{"formula": "monoclinic AgCs₂S₈U₃", "sg": "Cm", "xc": "r²SCAN+rVV10", "electrons per atom (filled shells, Cs 5p)": 6.0, "band centre from the Fermi level (filled shells, Cs 5p) [eV]": -8.84, "electrons per atom (filled shells, Ag 4d)": 9.8, "band centre from the Fermi level (filled shells, Ag 4d) [eV]": -3.55, "electrons per atom (filled shells, U 6d)": 2.4, "electrons per atom (filled shells, U 5f)": 2.8}
{"formula": "orthorhombic Ca₂Cl₆Mn", "sg": "Pnnm", "xc": "r²SCAN+U+rVV10", "calculated band gap [eV]": 4.65}
{"formula": "SrCuSF", "sg": "P4/nmm", "case": "V on Cu's site", "xc": "r²SCAN with HSE06 band edges", "remark": "further charges may be stable", "emission width at 300 K (hole capture at charge 0) [eV]": 0.37}
{"formula": "monoclinic HgS₂Zr", "sg": "C2/m", "xc": "HSE06+D3", "volume [Å³/atom]": 23.9}
{"formula": "ScRhGe", "sg": "Ima2", "xc": "r²SCAN", "mean Bader charge (Sc) [e]": 1.60, "mean Bader charge (Rh) [e]": -0.87, "mean Bader charge (Ge) [e]": -0.72}
{"formula": "Cu4Au3Al2", "sg": "P-1", "xc": "r²SCAN", "resistivity times mean free path along worst axis [×10⁻¹⁶ Ω m²]": 12.2}
{"formula": "tetragonal Cd₂P₄SiSn", "sg": "I4̄2m", "xc": "PBEsol", "lowest optical phonon at the zone centre (negative if imaginary) [cm⁻¹]": 63.06}
{"formula": "γ-dicobalt silicate", "case": "at 300 K", "xc": "r²SCAN+U", "frequency below which heat is carried in 100 nm grains (50%) [cm-1]": 121, "frequency below which heat is carried in 100 nm grains (90%) [cm-1]": 286}
{"formula": "tetragonal AlCuGeTe₄", "sg": "I4̄", "case": "holes in the valence band", "xc": "HSE06 + SOC", "Seebeck coefficient at 600 K (doping 1e+18 per cm³) [μV/K]": 509, "Seebeck coefficient at 600 K (doping 1e+19 per cm³) [μV/K]": 332, "Seebeck coefficient at 600 K (doping 1e+20 per cm³) [μV/K]": 178, "Seebeck coefficient at 600 K (doping 1e+21 per cm³) [μV/K]": 74}
{"formula": "trigonal Be₂F₈K₃Tl", "sg": "P3̄m1", "xc": "r²SCAN", "mean electron mass [m_e]": 1.40}
{"formula": "rhombohedral Al₃Mg₂S₈Ti", "sg": "R3̄m", "case": "at 300 K", "xc": "r²SCAN", "frequency below which heat is carried (50%) [cm-1]": 63, "frequency below which heat is carried (90%) [cm-1]": 196}
{"formula": "triclinic C₁₄H₁₀N₄", "sg": "P1̄", "xc": "r²SCAN+rVV10", "energy above hull [meV/atom]": 289, "cohesive energy [eV/atom]": 5.26, "density [g/cm³]": 1.49}
{"formula": "CdSiP2", "sg": "I-42d", "xc": "r²SCAN", "mean linear thermal expansion (1000 K) [ppm/K]": 6.4, "mean linear thermal expansion (1300 K) [ppm/K]": 6.4}
{"formula": "Ba2GaGeN", "sg": "P21/m", "xc": "HSE06 + SOC", "undoped Seebeck coefficient (third, 300 K) [μV/K]": -523, "undoped Seebeck coefficient (third, 600 K) [μV/K]": -364, "undoped Seebeck coefficient (third, 900 K) [μV/K]": -305}
{"formula": "trigonal Eu₂H₆Mg", "sg": "P3̄m1", "xc": "HSE06", "calculated least direct gap [eV]": 2.16}
{"formula": "monoclinic Cl₂NNi", "sg": "C2/m", "xc": "r²SCAN+U+rVV10", "electron mass within layers [m_e]": 3.1, "electron density of states mass [m_e]": 14, "effective density of conduction states at 300 K [per cm³]": 1.3e+21, "distance to the next conduction band of its spin [eV]": 0.00, "distance to the conduction bottom of the other spin [eV]": 2.16, "hole mass [m_e]": 2.4}
{"formula": "monoclinic KLiO₆V₂", "sg": "C2/c", "xc": "HSE06", "calculated band gap [eV]": 4.57}
{"formula": "tetragonal Sb₂ScY", "sg": "P4/mmm", "xc": "r²SCAN+rVV10", "states at Fermi level with spin-orbit coupling [per eV per atom]": 0.13}
{"formula": "orthorhombic GaLa₂Rh₂", "sg": "Immm", "xc": "r²SCAN", "volume [Å³/atom]": 22.1}
{"formula": "skutterudite iron triantimonide", "experimental value": "bulk modulus = 86 GPa (skutterudite (CoAs3 type), powder, high-pressure XRD)", "xc": "r²SCAN", "bulk modulus [GPa]": 72}
{"formula": "Tl4Ba3O9", "sg": "R3", "xc": "r²SCAN + SOC", "valence spin splitting [meV]": 0.00, "valence spin splitting coefficient α [eV Å]": 0.06, "conduction spin splitting [meV]": 0.00}
{"formula": "tetragonal Ba₅FSb₃", "sg": "I4/mcm", "case": "n-type conduction", "xc": "HSE06 + SOC", "Seebeck coefficient at 600 K (doping 1e+18 per cm³) [μV/K]": -574, "Seebeck coefficient at 600 K (doping 1e+19 per cm³) [μV/K]": -380, "Seebeck coefficient at 600 K (doping 1e+20 per cm³) [μV/K]": -208, "Seebeck coefficient at 600 K (doping 1e+21 per cm³) [μV/K]": -63}
{"formula": "hexagonal BN (0001)/rhombohedral NiCl₂ (0001) interface, lattice match 2", "xc": "r²SCAN+rVV10", "work of separation [J/m²]": 0.293, "shortest distance across [Å]": 3.31, "interface dipole [eV]": -0.0667}
{"formula": "hexagonal Al₃Sr", "sg": "P6₃/mmc", "xc": "r²SCAN", "interband ε2 (0.5 eV)": 102, "interband ε2 (0.75 eV)": 87, "interband ε2 (1 eV)": 56, "interband ε2 (1.25 eV)": 40, "interband ε2 (1.5 eV)": 28, "interband ε2 (2 eV)": 22}
{"formula": "rhombohedral CsGdPo₂", "sg": "R3̄m", "xc": "r²SCAN+rVV10 shifted to the HSE06 gap", "refractive index at 589 nm (across c)": 3.35, "refractive index at 589 nm (along c)": 2.90}
{"formula": "V3Mo7", "sg": "C2/m", "xc": "r²SCAN", "states at the Fermi level [per eV per atom]": 0.47}
{"formula": "monoclinic O₅Si₂Sr", "sg": "C2/c", "xc": "r²SCAN", "shear modulus [GPa]": 36, "Young's modulus [GPa]": 91}
{"formula": "tetragonal CaCl₂Fr₂I₂", "sg": "I4/mmm", "xc": "r²SCAN+rVV10", "field gradient Vzz (I) [×10²¹ V/m²]": 8.16, "field gradient's asymmetry (I)": 0.00, "quadrupole coupling size (I) [MHz]": 136, "highest NQR line (I) [MHz]": 40.7, "field gradient Vzz (Cl) [×10²¹ V/m²]": 4.30, "field gradient's asymmetry (Cl)": 0.19}
{"formula": "orthorhombic NiTi₃", "sg": "Cmcm", "xc": "r²SCAN", "mean Bader charge (Ti) [e]": 0.72, "mean Bader charge (Ni) [e]": -2.09}
{"formula": "Ti3Se2Te4", "sg": "P-3m1", "case": "on the lattice of Zr3Se2Te4", "xc": "rVV10", "calculated band gap [eV]": 0.00}
{"formula": "monoclinic Dy₃S₆Sm", "sg": "P2₁/m", "xc": "HSE06", "remark": "4f levels left out", "calculated band gap [eV]": 1.84}
{"formula": "wurtzite gallium mononitride", "case": "Mg interstitial", "xc": "DD-RSH-CAM", "remark": "further charges may be stable", "transition level above valence band (+2/+1) [eV]": 3.52, "transition level below conduction band (+2/+1) [eV]": 0.11, "transition level above valence band (+1/0) [eV]": 3.60, "transition level below conduction band (+1/0) [eV]": 0.03}